First-principles data

Compound	Symmetry	Case	Method	Remark	Result	experiment
rhombohedral Ta2V3Fe	R-3m	-	PET-OMat-S (machine-learned potential)	-	elastic stiffness c44 88.73 GPa; polycrystalline Poisson's ratio ν (Hill average) 0.321; aggregate compressional wave velocity VP 5.382 km s⁻¹; transverse sound velocity vt of the polycrystalline aggregate 2.766 km s⁻¹; elastic Debye temperature θD 377.5 K	-
tetragonal Y2Ga2Sn2N	I4/mmm	-	PET-MAD-S 1.6 (machine-learned potential)	-	elastic stiffness c44 16.74 GPa; polycrystalline Poisson's ratio ν (Hill average) 0.287; aggregate compressional wave velocity VP 3.997 km s⁻¹; transverse sound velocity vt of the polycrystalline aggregate 2.183 km s⁻¹; elastic Debye temperature θD 262.3 K	-
rhombohedral BaSrNF	R3m	-	PET-MAD-S 1.6 (machine-learned potential)	-	elastic stiffness c44 9.17 GPa; polycrystalline Poisson's ratio ν (Hill average) 0.330; aggregate compressional wave velocity VP 3.871 km s⁻¹; transverse sound velocity vt of the polycrystalline aggregate 1.951 km s⁻¹; elastic Debye temperature θD 236.9 K	-
tetragonal BaAg2InSn	I-4m2	-	PET-MAD-S 1.6 (machine-learned potential)	-	elastic stiffness c44 19.77 GPa; polycrystalline Poisson's ratio ν (Hill average) 0.359; aggregate compressional wave velocity VP 3.005 km s⁻¹; transverse sound velocity vt of the polycrystalline aggregate 1.408 km s⁻¹; elastic Debye temperature θD 156.8 K	-
hexagonal Ti2NbCu6	P6/mmm	-	PET-MAD-S 1.6 (machine-learned potential)	-	elastic stiffness c44 17.60 GPa; polycrystalline Poisson's ratio ν (Hill average) 0.353; aggregate compressional wave velocity VP 4.883 km s⁻¹; transverse sound velocity vt of the polycrystalline aggregate 2.330 km s⁻¹; elastic Debye temperature θD 329.7 K	-
tetragonal Mn2CoPtNi2	P4mm	-	LDA	-	elastic stiffness c44 127.3 GPa; maximum local spin moment 2.739 μ_B; magnetocrystalline anisotropy energy (MAE, easy axis positive) -0.137 meV atom⁻¹; uniaxial magnetocrystalline anisotropy constant Ku (positive for easy axis) -1.934 MJ/m³; orbital magnetic moment of the most magnetic element 0.008 μ_B	-
cubic TiCu2Al	Fm-3m	-	HSE06	-	elastic stiffness c44 107.8 GPa; polycrystalline Poisson's ratio ν (Hill average) 0.298; aggregate compressional wave velocity VP 6.072 km s⁻¹; transverse sound velocity vt of the polycrystalline aggregate 3.255 km s⁻¹; elastic Debye temperature θD 454.1 K	-
LaTi2CoPd	I4mm	-	MACE-MPA-0 (machine-learned potential)	-	elastic stiffness c44 20.06 GPa; polycrystalline Poisson's ratio ν (Hill average) 0.386; aggregate compressional wave velocity VP 4.178 km s⁻¹; transverse sound velocity vt of the polycrystalline aggregate 1.798 km s⁻¹; elastic Debye temperature θD 224.8 K	-
tetragonal HfCu	P4/nmm	-	PET-OMAD-S (machine-learned potential)	-	elastic stiffness c44 70.71 GPa; ω_max(Γ) of the simulation cell 171.7 1/cm; polycrystalline Poisson's ratio ν (Hill average) 0.311; aggregate compressional wave velocity VP 3.994 km s⁻¹; transverse sound velocity vt of the polycrystalline aggregate 2.092 km s⁻¹; elastic Debye temperature θD 274.3 K	-
rhombohedral SbRhF6	R-3	-	SevenNet-l3i5 (machine-learned potential)	-	elastic stiffness c44 26.40 GPa; polycrystalline Poisson's ratio ν (Hill average) 0.184; aggregate compressional wave velocity VP 3.108 km s⁻¹; transverse sound velocity vt of the polycrystalline aggregate 1.935 km s⁻¹; elastic Debye temperature θD 253.4 K	-
hexagonal TaRu3Co2	P-6m2	-	SevenNet-0 (machine-learned potential)	-	elastic stiffness c44 38.81 GPa; polycrystalline Poisson's ratio ν (Hill average) 0.423; aggregate compressional wave velocity VP 4.516 km s⁻¹; transverse sound velocity vt of the polycrystalline aggregate 1.652 km s⁻¹; elastic Debye temperature θD 231.5 K	-
rhombohedral W2Co3Ni3	R32	-	MACE-MPA-0 (machine-learned potential)	-	elastic stiffness c44 98.21 GPa; polycrystalline Poisson's ratio ν (Hill average) 0.369; aggregate compressional wave velocity VP 5.514 km s⁻¹; transverse sound velocity vt of the polycrystalline aggregate 2.512 km s⁻¹; elastic Debye temperature θD 367.7 K	-
cubic TaFe4Zn	F-43m	-	r²SCAN	-	elastic stiffness c44 111.4 GPa; maximum local spin moment 2.219 μ_B; polycrystalline Poisson's ratio ν (Hill average) 0.264; aggregate compressional wave velocity VP 5.436 km s⁻¹; transverse sound velocity vt of the polycrystalline aggregate 3.077 km s⁻¹; elastic Debye temperature θD 436.4 K	-
rhombohedral LiScSe2	R-3m	-	PET-OMAD-S (machine-learned potential)	-	elastic stiffness c44 23.57 GPa; polycrystalline Poisson's ratio ν (Hill average) 0.237; aggregate compressional wave velocity VP 4.434 km s⁻¹; transverse sound velocity vt of the polycrystalline aggregate 2.603 km s⁻¹; elastic Debye temperature θD 317.2 K	-
rhombohedral BaSrZnAl	R3m	-	PET-OMat-S (machine-learned potential)	-	elastic stiffness c44 5.98 GPa; polycrystalline Poisson's ratio ν (Hill average) 0.359; aggregate compressional wave velocity VP 2.909 km s⁻¹; transverse sound velocity vt of the polycrystalline aggregate 1.364 km s⁻¹; elastic Debye temperature θD 135.8 K	-
cubic FeIr3	Pm-3m	-	LDA	not the ground state; doubtful	elastic stiffness c44 306.5 GPa; polycrystalline Poisson's ratio ν (Hill average) 0.229; aggregate compressional wave velocity VP 5.989 km s⁻¹; transverse sound velocity vt of the polycrystalline aggregate 3.552 km s⁻¹; elastic Debye temperature θD 499.5 K	-
hexagonal Sc3Co2Ag3	P-62m	-	SevenNet-l3i5 (machine-learned potential)	-	elastic stiffness c44 17.62 GPa; polycrystalline Poisson's ratio ν (Hill average) 0.378; aggregate compressional wave velocity VP 4.345 km s⁻¹; transverse sound velocity vt of the polycrystalline aggregate 1.926 km s⁻¹; elastic Debye temperature θD 248.7 K	-
YVO4	I41/amd	-	r²SCAN	-	elastic stiffness c44 49.98 GPa; ω_max(Γ) of the simulation cell 914.9 1/cm; polycrystalline Poisson's ratio ν (Hill average) 0.332; aggregate compressional wave velocity VP 7.075 km s⁻¹; transverse sound velocity vt of the polycrystalline aggregate 3.552 km s⁻¹; elastic Debye temperature θD 500.0 K	C44 48.3 GPa; YVO4 (I41/amd): Poisson's ratio 0.33 (single crystal, Nd-doped)
Zn2Cd2SeTe3	R3m	2 + 2 superlattice	MACE-MPA-0 (machine-learned potential)	-	elastic stiffness c44 13.78 GPa; ω_max(Γ) of the simulation cell 196.3 1/cm; polycrystalline Poisson's ratio ν (Hill average) 0.323; aggregate compressional wave velocity VP 3.395 km s⁻¹; transverse sound velocity vt of the polycrystalline aggregate 1.735 km s⁻¹; elastic Debye temperature θD 183.2 K	-
hexagonal NbPd3	P63/mmc	-	PET-OMat-S (machine-learned potential)	-	elastic stiffness c44 58.55 GPa; polycrystalline Poisson's ratio ν (Hill average) 0.319; aggregate compressional wave velocity VP 5.219 km s⁻¹; transverse sound velocity vt of the polycrystalline aggregate 2.689 km s⁻¹; elastic Debye temperature θD 358.6 K	-
rhombohedral Hf2NbMo3	R-3m	-	PET-OMAD-S (machine-learned potential)	-	elastic stiffness c44 40.62 GPa; polycrystalline Poisson's ratio ν (Hill average) 0.377; aggregate compressional wave velocity VP 4.506 km s⁻¹; transverse sound velocity vt of the polycrystalline aggregate 2.002 km s⁻¹; elastic Debye temperature θD 256.8 K	-
hexagonal ScMnPb	P63/mmc	-	MACE-MPA-0 (machine-learned potential)	-	elastic stiffness c44 39.58 GPa; ω_max(Γ) of the simulation cell 195.6 1/cm; excess enthalpy over a mechanical mixture of P63/mmc Sc2Pb and P63/mmc Mn2Pb -140.7 meV atom⁻¹; polycrystalline Poisson's ratio ν (Hill average) 0.295; aggregate compressional wave velocity VP 3.941 km s⁻¹; transverse sound velocity vt of the polycrystalline aggregate 2.126 km s⁻¹	-
cubic IrCoCuAl	F-43m	-	HISS	-	elastic stiffness c44 116.6 GPa; maximum local spin moment 1.820 μ_B; polycrystalline Poisson's ratio ν (Hill average) 0.329	-
V6WNb	P4/mmm	-	SevenNet-l3i5 (machine-learned potential)	-	elastic stiffness c44 27.85 GPa; polycrystalline Poisson's ratio ν (Hill average) 0.431; aggregate compressional wave velocity VP 5.618 km s⁻¹; transverse sound velocity vt of the polycrystalline aggregate 1.962 km s⁻¹; elastic Debye temperature θD 274.1 K	-